DFT results

At the PBEsol+DMFT level, the (001) TiNiP surface [Pnma] (3.4 Å film) shows an electronic heat capacity coefficient γ of 15.948 mJ/(mol K²).

At the PBEsol+DMFT level, TiNb [Pm-3m] shows an electronic heat capacity coefficient γ of 12.232 mJ/(mol K²). Experiment gives Ti0.5Nb0.5 (alloy, Im-3m) a Sommerfeld coefficient of 10.76 mJ/(mol K²) (low-temperature specific heat).

According to r²SCAN, Sc2Ru5GeB2 [P4/mbm] has an energy above hull of 0.0 meV/atom, a cohesive energy of 6.22 eV/atom, a states at Fermi level of 0.75 per eV per atom, an unenhanced Sommerfeld coefficient of 17.7 mJ/(mol K²) and a density of 8.79 g/cm³.

According to r²SCAN, MoZn$_{13}$ [C2/m] has an energy above hull of 22 meV/atom, a cohesive energy of 1.77 eV/atom, a states at Fermi level of 0.22 per eV per atom, an unenhanced Sommerfeld coefficient of 7.1 mJ/(mol K²) and a density of 7.48 g/cm³.

According to r²SCAN, Nb2Ni3Ge [P63/mmc] has an energy above hull of 26 meV/atom, a cohesive energy of 5.50 eV/atom, a states at Fermi level of 0.52 per eV per atom, an unenhanced Sommerfeld coefficient of 7.32 mJ/(mol K²) and a density of 9.04 g/cm³.

At the PBEsol+DMFT level, a (0001) film of Cr2Mn (about 12 Å thick ({111} on the underlying cubic axes), with V for the outermost Cr) shows an electronic heat capacity coefficient γ of 10.008 mJ/(mol K²).

According to r²SCAN, Cu$_{2}$ScS$_{3}$ [Cmmm] has an energy above hull of 104 meV/atom, a cohesive energy of 4.44 eV/atom, a states at Fermi level of 0.41 per eV per atom, an unenhanced Sommerfeld coefficient of 5.76 mJ/(mol K²) and a density of 4.21 g/cm³.

At the r²SCAN+U+rVV10 level, MoOBr$_{2}$ [Immm] shows an energy above hull of 63 meV/atom, a states at Fermi level of 0.11 per eV per atom, an unenhanced Sommerfeld coefficient of 1.04 mJ/(mol K²) and a density of 4.98 g/cm³.

At the r²SCAN level, Zr$_{6}$CoCu [I4/mmm] shows an energy above hull of 31 meV/atom, a cohesive energy of 5.44 eV/atom, a states at Fermi level of 0.69 per eV per atom, an unenhanced Sommerfeld coefficient of 12.96 mJ/(mol K²) and a density of 6.95 g/cm³.

According to r²SCAN, Ca$_{3}$Sn$_{2}$ [P4/mbm] has an energy above hull of 59 meV/atom, a cohesive energy of 3.25 eV/atom, a states at Fermi level of 0.44 per eV per atom, an unenhanced Sommerfeld coefficient of 5.15 mJ/(mol K²), a density of 3.77 g/cm³ and a formation energy with spin-orbit coupling of -0.703 eV/atom.

According to PBEsol+DMFT, Sc$_{3}$RuPt$_{2}$ [P-3m1] has an electronic heat capacity coefficient γ of 8.034 mJ/(mol K²).

At the r²SCAN level, Ti$_{2}$PdN [P6$_{3}$/mmc] shows an energy above hull of 53 meV/atom, a cohesive energy of 5.81 eV/atom, a states at Fermi level of 0.78 per eV per atom, an unenhanced Sommerfeld coefficient of 7.36 mJ/(mol K²) and a density of 7.09 g/cm³.

According to PET-OMAD-S (machine-learned potential), VSe [P-6m2] has an entropy at 298.15 K of 52.20 J/(mol K).

At the r²SCAN level, Mg$_{4}$Pd$_{2}$CuAu [R-3m] shows an energy above hull of 36 meV/atom, a cohesive energy of 3.32 eV/atom, a states at Fermi level of 0.34 per eV per atom, an unenhanced Sommerfeld coefficient of 6.32 mJ/(mol K²), a density of 7.38 g/cm³ and a formation energy with spin-orbit coupling of -0.527 eV/atom.

At the r²SCAN level, Ra2Mn3Sb2O2 [I4/mmm] shows an energy above hull of 29 meV/atom, a cohesive energy of 4.00 eV/atom, a states at Fermi level of 0.08 per eV per atom, an unenhanced Sommerfeld coefficient of 1.71 mJ/(mol K²), a density of 7.10 g/cm³ and a formation energy with spin-orbit coupling of -1.405 eV/atom.

At the r²SCAN level, Sc$_{4}$RuPt$_{2}$ [R-3m] shows an energy above hull of 9 meV/atom, a cohesive energy of 5.86 eV/atom, a states at Fermi level of 0.50 per eV per atom, an unenhanced Sommerfeld coefficient of 8.19 mJ/(mol K²), a density of 8.34 g/cm³ and a formation energy with spin-orbit coupling of -1.029 eV/atom.

According to r²SCAN+rVV10, CrTe2 [C2/m] has an energy above hull of 21 meV/atom, a cohesive energy of 3.28 eV/atom, a states at Fermi level of 0.27 per eV per atom, an unenhanced Sommerfeld coefficient of 1.89 mJ/(mol K²), a density of 6.58 g/cm³ and a formation energy with spin-orbit coupling of -0.358 eV/atom.

According to r²SCAN, HP-clinoenstatite MgSiO$_{3}$ has an isochoric heat capacity (50 K) of 4.0 J/(mol K), an isochoric heat capacity (100 K) of 22.0 J/(mol K), an isochoric heat capacity (200 K) of 57.5 J/(mol K), an isochoric heat capacity (298 K) of 80.0 J/(mol K), an isochoric heat capacity (600 K) of 108.5 J/(mol K) and an isochoric heat capacity (1000 K) of 118.0 J/(mol K). In experiments on MgSiO3 (phase not stated), the heat capacity is 82 J/(mol K) (298 K).

At the PBEsol+DMFT level, CoIrGe$_{2}$ [P2$_{1}$] (-0.8% uniaxial strain along [001]) shows an electronic heat capacity coefficient γ of 1.924 mJ/(mol K²).

At the r²SCAN level, La5In2Bi [I4/mcm] shows an energy above hull of 22 meV/atom, a cohesive energy of 4.02 eV/atom, a states at Fermi level of 0.88 per eV per atom, an unenhanced Sommerfeld coefficient of 16.56 mJ/(mol K²), a density of 6.99 g/cm³ and a formation energy with spin-orbit coupling of -0.675 eV/atom.

According to r²SCAN, La5Pb4 [Pnma] has an energy above hull of 2 meV/atom, a cohesive energy of 4.27 eV/atom, a states at Fermi level of 0.37 per eV per atom, an unenhanced Sommerfeld coefficient of 7.74 mJ/(mol K²), a density of 8.08 g/cm³ and a formation energy with spin-orbit coupling of -0.866 eV/atom. Experimentally, it has a formation enthalpy of -622 kJ/mol (at 300 K, by direct isoperibol calorimetry).

According to r²SCAN, Mg3BN3 [P4/mmm] (at 10 GPa) has a lowest optical phonon at the zone centre (negative if imaginary) of 149.8 cm⁻¹, a mean linear thermal expansion coefficient at 300 K of 7.644 10⁻⁶/K, a thermal expansion coefficient across the c axis at 300 K of 8.533 10⁻⁶/K, a thermal expansion coefficient along the c axis at 300 K of 5.867 10⁻⁶/K, a mean Grüneisen parameter at 300 K of 1.359 and a heat capacity at constant pressure at 300 K of 117.46 J/(mol K).

According to r²SCAN, Hf4PdC3 [R-3m] has an energy above hull of 57 meV/atom, a cohesive energy of 7.50 eV/atom, a states at Fermi level of 0.37 per eV per atom, an unenhanced Sommerfeld coefficient of 6.88 mJ/(mol K²), a density of 12.59 g/cm³ and a formation energy with spin-orbit coupling of -0.952 eV/atom.

At the r²SCAN+rVV10 level, Sr$_{2}$PtAs$_{3}$ [Fmmm] shows an energy above hull of 101 meV/atom, a cohesive energy of 4.18 eV/atom, a states at Fermi level of 0.32 per eV per atom, an unenhanced Sommerfeld coefficient of 4.56 mJ/(mol K²), a density of 6.72 g/cm³ and a formation energy with spin-orbit coupling of -0.974 eV/atom.